Simulation summary

r2SCAN, harmonic run on cubic perovskite barium bismuthate finished: r2SCAN-calculated lowest optical vibrational frequency at Γ (minus sign for imaginary modes) = 59 cm^-1, highest Γ-point phonon frequency without LO-TO splitting (r2SCAN) = 439 cm^-1, lowest r2SCAN phonon frequency at zone-boundary points q = G/2 (negative if imaginary) = -295 cm^-1, r2SCAN most negative phonon frequency (0 if no imaginary modes) = -295 cm^-1, phonon cutoff frequency from r2SCAN = 533 cm^-1, frequency of the octahedral tilting phonon from r2SCAN (imaginary values given as negative) = -121 cm^-1 [expt.: BaBiO3 (monoclinic distorted perovskite, C2/m): highest zone-centre phonon = 570 cm⁻¹ (Raman scattering)]
r2SCAN, harmonic run on Sr3Ge2Sb4 (space group P21/c) finished: r2SCAN-calculated lowest optical vibrational frequency at Γ (minus sign for imaginary modes) = 41 cm^-1, highest Γ-point phonon frequency without LO-TO splitting (r2SCAN) = 249 cm^-1, lowest r2SCAN phonon frequency at zone-boundary points q = G/2 (negative if imaginary) = 25 cm^-1, r2SCAN most negative phonon frequency (0 if no imaginary modes) = 0 cm^-1, phonon cutoff frequency from r2SCAN = 249 cm^-1, avg. phonon freq. (DFT, r2SCAN) = 115 cm^-1
r2SCAN, harmonic run on B6P (space group Cmce) finished: r2SCAN-calculated lowest optical vibrational frequency at Γ (minus sign for imaginary modes) = 257 cm^-1, highest Γ-point phonon frequency without LO-TO splitting (r2SCAN) = 1104 cm^-1, lowest r2SCAN phonon frequency at zone-boundary points q = G/2 (negative if imaginary) = 147 cm^-1, r2SCAN most negative phonon frequency (0 if no imaginary modes) = 0 cm^-1, phonon cutoff frequency from r2SCAN = 1104 cm^-1, avg. phonon freq. (DFT, r2SCAN) = 690 cm^-1
r2SCAN, harmonic run on K2ZnS2 (space group Ibam) finished: r2SCAN-calculated lowest optical vibrational frequency at Γ (minus sign for imaginary modes) = 90 cm^-1, highest Γ-point phonon frequency without LO-TO splitting (r2SCAN) = 304 cm^-1, lowest r2SCAN phonon frequency at zone-boundary points q = G/2 (negative if imaginary) = 31 cm^-1, r2SCAN most negative phonon frequency (0 if no imaginary modes) = 0 cm^-1, phonon cutoff frequency from r2SCAN = 314 cm^-1, avg. phonon freq. (DFT, r2SCAN) = 155 cm^-1
r2SCAN, harmonic run on IrSi2 (space group Fm-3m) finished: r2SCAN-calculated lowest optical vibrational frequency at Γ (minus sign for imaginary modes) = 267 cm^-1, highest Γ-point phonon frequency without LO-TO splitting (r2SCAN) = 307 cm^-1, lowest r2SCAN phonon frequency at zone-boundary points q = G/2 (negative if imaginary) = 55 cm^-1, r2SCAN most negative phonon frequency (0 if no imaginary modes) = 0 cm^-1, phonon cutoff frequency from r2SCAN = 373 cm^-1, avg. phonon freq. (DFT, r2SCAN) = 236 cm^-1
r2SCAN+rVV10, harmonic run on Be2PoTe (space group I-42d) finished: r2SCAN-calculated lowest optical vibrational frequency at Γ (minus sign for imaginary modes) = 79 cm^-1, highest Γ-point phonon frequency without LO-TO splitting (r2SCAN) = 528 cm^-1, lowest r2SCAN phonon frequency at zone-boundary points q = G/2 (negative if imaginary) = 57 cm^-1, r2SCAN most negative phonon frequency (0 if no imaginary modes) = 0 cm^-1, phonon cutoff frequency from r2SCAN = 529 cm^-1, avg. phonon freq. (DFT, r2SCAN) = 267 cm^-1